Computed values

Compound & Symmetry & System & experiment & Method & Proportion of lattice thermal conductivity due to interband phonon tunnelling at room temperature (Boltzmann transport, machine-learned interatomic potential) [%] & 4ph share of the total scattering rate of heat-carrying phonons at room temperature (phonon BTE with an ML potential) [%] & κ-weighted median phonon MFP (MLIP, BTE, 300 K) [nm] & Lattice thermal conductivity along the a axis at room temperature from the Boltzmann transport equation with a machine learning interatomic potential [W/m·K] & Lattice contribution to the thermal conductivity along b at room temperature (Boltzmann transport, ML interatomic potential) [W/m·K] & Lattice thermal conductivity κL in the c direction at room temperature from the phonon BTE with a machine learning interatomic potential [W/m·K] \\
\hline
Ba3Hf2O7 & I4/mmm & temperature: 300 & - & Boltzmann equation in PET-MAD, on a structure that the potential relaxed and DFT didn't & 8.93 & 9.4 & 13.5 & 5.57 & 5.57 & 2.95 \\
BeHgSi2As4 & I-4 & temperature: 300 & - & Boltzmann equation in PET-MAD, on a structure that the potential relaxed and DFT didn't & 0.45 & 12.9 & 206.4 & 11.77 & 11.77 & 9.80 \\
TiGe2O6 & P42/mnm & temperature: 300 & - & Boltzmann equation in PET-MAD, on a structure that the potential relaxed and DFT didn't & 3.79 & 4.2 & 49.7 & 17.70 & 17.70 & 23.63 \\
PbMoO4 & P21/c & temperature: 300 & PbMoO4 (I41/a): thermal conductivity = 1.5 W/(m K) (295 K, quoted from Pinnow et al.), thermal conductivity = 1.5 W/(m K) (along c) & Boltzmann equation in PET-MAD, on a structure that the potential relaxed and DFT didn't & 66.64 & 13.8 & 0.8 & 0.47 & 0.78 & 0.66 \\